DFT results

Compound; Symmetry; System; Functional; Result; expt.
Ca2NBr; R-3m, No. 166; (10-11) surface, outermost layer half a layer of Br, subsurface Ca; r2SCAN meta-GGA; "filled surface states above valence top 0.20 eV; empty surface states below conduction bottom 0.17 eV; tensile surface stress averaged over directions 0.7 N/m"; -
Ti13Sn3; Pm, No. 6; -; r2SCAN meta-GGA; largest spin moment within a sphere 0.91 μB; -
β-GeS2; P21/c; Cl on S's site, site 4e at 0.22 0.04 0.38, in the growth that favours it most; r2SCAN+rVV10 with HSE06 band edges; formation energy with Fermi level in mid gap 0.93 eV; -
Hg2SSe; P3m1, No. 156; -; Stillinger-Weber (force field); lowest optical phonon at the zone centre (negative if imaginary) 49.95 cm⁻¹; -
CaInSb; Cmcm, No. 63; -; HSE06 with spin-orbit coupling; "narrowing of HSE06's band gap by spin-orbit coupling 0.00 eV; band gap by HSE06 without spin-orbit coupling 0.00 eV"; -
Sc4MgIr2Ga; R-3m; 193Ir Mössbauer spectrum; r2SCAN meta-GGA; isomer shift against Ir metal (Ir) 1.60 mm/s; -
LiPbI3; P21/m; -; r2SCAN+rVV10; "hole mass (along b) 1.1 m_e; hole mass (along [10−1]) 1.5 m_e; hole mass (at 21° from [101]) 1.7 m_e"; -
BaAgAuSb2; P4/nmm, No. 129; -; HSE06 hybrid DFT; computed band gap 0.00 eV; -
AgCu2InF8; I-4, No. 82; -; r2SCAN meta-GGA; "electron density of states mass 11 m_e; effective density of conduction states at 300 K 9.5e+20 per cm³; distance to the next conduction band of its spin 0.07 eV; distance to the conduction bottom of the other spin 1.43 eV; hole mass 10 m_e; hole density of states mass 12 m_e"; -
sapphire (Al2O3); -; La-Zr pair (La_Al–Zr_Al); HSE06 hybrid DFT; "transition level above valence band (+3/+2) 0.07 eV; transition level below conduction band (+3/+2) 8.03 eV; transition level above valence band (+2/+1) 0.47 eV; transition level below conduction band (+2/+1) 7.64 eV; transition level above valence band (+1/0) 6.12 eV; transition level below conduction band (+1/0) 1.99 eV"; -
Fd-3m TiW(100) [bcc (100)] on Cmcm TaB(010); -; -; r2SCAN+rVV10; "work of separation 7.34 J/m²; shortest distance across 2.48 Å; contact potential -0.66 eV"; -
Ruddlesden-Popper Ba2ZrO4; I4/mmm, No. 139; +6.75% shear strain between [110] and [001]; r2SCAN meta-GGA; "energy relative to the unstrained cell 11.09 meV/atom; shear stress 3.140 GPa"; -
Sr6YAl(BO3)6; R-3; Be on B's site, in the growth that favours it most; r2SCAN with HSE06 band edges; "formation energy with Fermi level at valence band top (charge +1) 1.05 eV; formation energy with Fermi level at valence band top (charge 0) 2.16 eV; formation energy with Fermi level at valence band top (charge -1) 3.56 eV"; -
Pd5In3; Pbam, No. 55; (010) surface, outermost layer half a layer of PdIn, subsurface Pd; r2SCAN meta-GGA; surface energy 1.29 J/m²; -
LiZrNiGa; F-43m, No. 216; at 300 K; r2SCAN meta-GGA; "median free path (heat carriers) 37 nm; median speed (heat carriers) 2.6 km/s; median lifetime (heat carriers) 17 ps"; -
LaHfSbO6; P312; -; r2SCAN meta-GGA; "electronic permittivity 3.81; ionic permittivity 12.9; refractive index 1.95; birefringence 0.121; reflectance below the gap 0.104; electronic polarisability 15.0 Å³ per formula unit"; -
SrSnTeO6; P312, No. 149; -; PET-OMAD-S (machine-learned potential); "lowest optical phonon at the zone centre (negative if imaginary) 122.5 cm⁻¹; mean lattice thermal conductivity at 300 K 6.251 W/(m K); lattice thermal conductivity across the c axis at 300 K 7.631 W/(m K); lattice thermal conductivity along the c axis at 300 K 3.491 W/(m K); mean lattice thermal conductivity at 300 K with a single isotope of each element 6.341 W/(m K)"; -
Ti2MoC2Si; P3m1, No. 156; -; DFT (PBEsol); volume 11.7 Å³ per atom; -
HoAl3(BO3)4; R32; -; r2SCAN meta-GGA; "strongest Raman line 1023 cm-1; strongest Raman line percent of area 29; strongest Raman line efficiency 11 ×10⁻⁹ per cm per sr; total Raman efficiency 39 ×10⁻⁹ per cm per sr; mean electronic permittivity 3.08"; -
C8H10N4O4S; P-1, No. 2; -; r2SCAN+rVV10; "electron mass (at 7° from a) 1.9 m_e; electron mass (at 8° from b) 7.3 m_e"; -
L12 VNi3; -; -; r2SCAN+rVV10; volume 10.9 Å³ per atom; VNi3 (I4/mmm): volume = 11.31 Å³/atom (diffraction)
Cs2ZrP2; Ibam; -; r2SCAN+rVV10; "field gradient Vzz (Cs) -6.26 ×10²¹ V/m²; field gradient's asymmetry (Cs) 0.78; quadrupole coupling size (Cs) 0.519 MHz; highest NQR line (Cs) 0.104 MHz; field gradient Vzz (Zr) -11.8 ×10²¹ V/m²; field gradient's asymmetry (Zr) 0.08"; -
LiPuO3; Pnma; -; r2SCAN+U; "sizes of spin moments (with spin-orbit coupling, Pu) 2.59 μB; net spin moment (with spin-orbit coupling) 2.85 μB per formula unit"; -
AgPbAsTe3; P21/m, No. 11; -; r2SCAN+rVV10; "field gradient Vzz (Ag) -2.18 ×10²¹ V/m²; field gradient's asymmetry (Ag) 0.56; field gradient Vzz (Pb) 18.5 ×10²¹ V/m²; field gradient's asymmetry (Pb) 0.10; field gradient Vzz (As) -4.34 ×10²¹ V/m²; field gradient's asymmetry (As) 0.60"; -
B2 FeCo; Pm-3m; double counting: fixed, bands: r2scan, kelvin: 600; r2SCAN+DMFT at 600 K with a fixed double counting, paramagnetic; "paramagnet's gap by DMFT 0.0 eV; paramagnet's largest lasting local moment along one axis by DMFT 2.37 μB; largest instantaneous local moment along one axis by DMFT 2.65 μB"; FeCo (phase not stated): band gap = 0 eV (metallic, no gap)
FeGaRuO6; P-31c, No. 163; -; r2SCAN+U; "plasma frequency 1.44 eV; rms Fermi velocity 1.79 ×10⁵ m/s; resistivity times mean free path 45.8 ×10⁻¹⁶ Ω m²; lowest plasma frequency 1.44 eV; highest plasma frequency 1.45 eV; resistivity times mean free path along best axis 44.1 ×10⁻¹⁶ Ω m²"; -
Pm-3m RuAl(100) on Cm AlGa3N4(010) [wurtzite (11-20)]; -; -; r2SCAN+rVV10; "shortest distance across 1.98 Å; interface dipole -0.0166 eV"; -
R-3m LiRhO2(0001) on P63/mmc MoS2(0001); -; -; r2SCAN+rVV10 with HSE06 band edges; "valence offset (film less substrate) -0.01 eV; conduction offset (film less substrate) 1.93 eV"; -
SnGe4Si; Pm; Pb substituting for Sn (next to 3 Ge and 1 Si), 1 in 4; r2SCAN meta-GGA; density of states within about 0.4 eV of the Fermi level 0.053 states/eV per atom; -
hexagonal YGaO3; P63cm; -; harmonic phonons in HSE06 (as a correction to r2SCAN's); "mean phonon frequency by HSE06 349.9 cm⁻¹; zero-point energy by HSE06 65.1 meV per atom; lowest phonon among the waves that double the cell (negative if imaginary) by HSE06 61 cm⁻¹; highest phonon by HSE06 733 cm⁻¹"; -
TbCu4Ag; F-43m, No. 216; (110) surface, outermost layer 2 Cu, subsurface TbCu2Ag and, on the other side, outermost layer TbCu2Ag, subsurface 2 Cu; r2SCAN meta-GGA; "mean surface energy 1.63 J/m²; mean tensile surface stress averaged over directions 1.0 N/m"; -
SnGeSi4; P3m1, No. 156; P at the Ge position (next to 1 Ge and 3 Si), 1 in 6; r2SCAN meta-GGA; density of states within about 0.4 eV of the Fermi level 0.176 states/eV per atom; -